Calculated properties

| crystal | symmetry | system | theory | remark | result | experiment |
|---|---|---|---|---|---|---|
| a-Al0.58Zr0.42O0.73N0.65 | - | - | r2SCAN+rVV10 | a learned potential made the glass | vibrational entropy at 300 K 1.85 k_B per atom; zero-point energy 81.6 meV/atom | - |
| WNiCu2 | Pmm2, orthorhombic | - | a learned potential, harmonic, at constant volume, without any electrons' part, on a structure that the potential relaxed and DFT didn't | - | harmonic heat capacity at 298 K by a learned potential 94.0 J/(mol K) | - |
| YRu2GeSi | I4mm, tetragonal | - | r²SCAN | - | energy above hull 0.0 meV/atom; cohesive energy 5.90 eV/atom; states at Fermi level 0.42 per eV per atom; unenhanced Sommerfeld coefficient 5.00 mJ/(mol K²); density 7.62 g/cm³ | - |
| Hf2Zr6Pd3Ag | P4/mmm, tetragonal | - | r²SCAN | - | energy above hull 0.0 meV/atom; cohesive energy 5.57 eV/atom; states at Fermi level 0.58 per eV per atom; unenhanced Sommerfeld coefficient 16.3 mJ/(mol K²); density 9.14 g/cm³; formation energy with spin-orbit coupling -0.404 eV/atom | - |
| Ti2Mn | I4/mmm, tetragonal | - | PBEsol+DMFT | - | electronic heat capacity coefficient γ 13.464 mJ/(mol K²) | - |
| ZrNbAl2 | P4/mmm, tetragonal | - | r²SCAN | - | energy above hull 103 meV/atom; cohesive energy 5.22 eV/atom; states at Fermi level 0.50 per eV per atom; unenhanced Sommerfeld coefficient 4.72 mJ/(mol K²); density 5.52 g/cm³ | - |
| Rb2CuCrS4 | Fddd | - | r2SCAN+rVV10 | - | energy above hull 19 meV/atom; cohesive energy 3.72 eV/atom; states at Fermi level 0.49 per eV per atom; unenhanced Sommerfeld coefficient 9.20 mJ/(mol K²); density 3.37 g/cm³ | - |
| TiTa2AgZnSn2Ge | I4, tetragonal | - | PET-OMat, harmonic, at constant volume, on a structure that the potential relaxed and DFT didn't | - | harmonic heat capacity at 298 K by a learned potential 191.2 J/(mol K) | - |
| Hf4TaZn3 | P4/mmm | - | r²SCAN | - | energy above hull 47 meV/atom; cohesive energy 4.88 eV/atom; states at Fermi level 0.64 per eV per atom; unenhanced Sommerfeld coefficient 12.08 mJ/(mol K²); density 12.31 g/cm³; formation energy with spin-orbit coupling -0.155 eV/atom | - |
| TaSe5 | Cmcm, orthorhombic | - | r2SCAN+rVV10 | - | energy above hull 74 meV/atom; cohesive energy 4.08 eV/atom; states at Fermi level 0.24 per eV per atom; unenhanced Sommerfeld coefficient 3.42 mJ/(mol K²); density 6.42 g/cm³; formation energy with spin-orbit coupling -0.431 eV/atom | - |
| ScNiPdGa | F-43m, cubic | - | r²SCAN | - | energy above hull 49 meV/atom; cohesive energy 4.59 eV/atom; states at Fermi level 0.52 per eV per atom; unenhanced Sommerfeld coefficient 4.92 mJ/(mol K²); density 7.88 g/cm³ | - |
| Pa2MgIr2 | P4/mbm | - | r²SCAN | - | energy above hull 3 meV/atom; cohesive energy 6.51 eV/atom; states at Fermi level 0.99 per eV per atom; unenhanced Sommerfeld coefficient 11.70 mJ/(mol K²); density 13.72 g/cm³; formation energy with spin-orbit coupling -0.805 eV/atom | - |
| CoNiSi | Pnma, orthorhombic | - | r²SCAN | - | isochoric heat capacity (50 K) 8.7 J/(mol K); isochoric heat capacity (100 K) 31.5 J/(mol K); isochoric heat capacity (200 K) 57.0 J/(mol K); isochoric heat capacity (298 K) 65.7 J/(mol K); isochoric heat capacity (600 K) 72.3 J/(mol K); isochoric heat capacity (1000 K) 73.8 J/(mol K) | - |
| Ti3Se | I-4 | (100) surface, 10.1 Å film | PBEsol+DMFT | - | electronic heat capacity coefficient γ 13.604 mJ/(mol K²) | - |
| TiPtAl5 | P4/mmm, tetragonal | - | PBEsol+DMFT | - | electronic heat capacity coefficient γ 9.828 mJ/(mol K²) | - |
| La4RhH12 | Im-3m, cubic | - | a learned potential, harmonic, on a structure that the potential relaxed and DFT didn't | - | ratio of the lowest phonon gap's upper edge to its lower (1 if there is no gap) by a learned potential 2.72; zero-point energy by a learned potential 119.8 meV per atom; vibrational entropy at 298 K by a learned potential 248 J/(mol K) | - |
| B20 NiSi | P213 | - | r²SCAN | - | vibrational entropy (50 K) 2.6 J/(mol K); vibrational entropy (100 K) 12.6 J/(mol K); vibrational entropy (200 K) 34.2 J/(mol K); vibrational entropy (298 K) 51.0 J/(mol K); vibrational entropy (600 K) 83.6 J/(mol K); vibrational entropy (1000 K) 108.6 J/(mol K) | NiSi (Pnma): standard entropy = 47.58 J/(mol K) (298.15 K, adiabatic calorimetry) |
| Mn3As7 | Im-3m | - | r²SCAN | - | energy above hull 282 meV/atom; cohesive energy 2.96 eV/atom; states at Fermi level 0.46 per eV per atom; unenhanced Sommerfeld coefficient 10.9 mJ/(mol K²); density 7.18 g/cm³ | - |
| Y6Co2Ir | C2/m, monoclinic | - | r²SCAN | - | energy above hull 66 meV/atom; cohesive energy 4.84 eV/atom; states at Fermi level 0.62 per eV per atom; unenhanced Sommerfeld coefficient 13.14 mJ/(mol K²); density 6.55 g/cm³; formation energy with spin-orbit coupling -0.250 eV/atom | - |
| TiAg2Al | P4/mmm, tetragonal | - | PBEsol+DMFT | - | electronic heat capacity coefficient γ 12.796 mJ/(mol K²) | - |
| Pd6Ag3Sb | P21/m | - | r²SCAN | - | energy above hull 18 meV/atom; cohesive energy 3.78 eV/atom; states at Fermi level 0.32 per eV per atom; unenhanced Sommerfeld coefficient 7.5 mJ/(mol K²); density 11.07 g/cm³; formation energy with spin-orbit coupling -0.198 eV/atom | - |
| Sc4V2Sn3C3 | C2/c | - | r²SCAN | - | energy above hull 54 meV/atom; cohesive energy 5.49 eV/atom; states at Fermi level 0.41 per eV per atom; unenhanced Sommerfeld coefficient 11.6 mJ/(mol K²); density 5.74 g/cm³; formation energy with spin-orbit coupling -0.655 eV/atom | - |
| Pd2In | - | - | r²SCAN | - | volume change on forming from the elements -11.7 %; heat of formation -166.8 kJ/mol; energy above competing phases -3.9 kJ/mol; Young's modulus 104 GPa; bulk modulus 146 GPa; shear modulus 38 GPa | - |
| ZrMnFeSi2 | I-4m2, tetragonal | - | r²SCAN | - | energy above hull 0.0 meV/atom; cohesive energy 5.19 eV/atom; states at Fermi level 0.45 per eV per atom; unenhanced Sommerfeld coefficient 5.25 mJ/(mol K²); density 5.96 g/cm³ | - |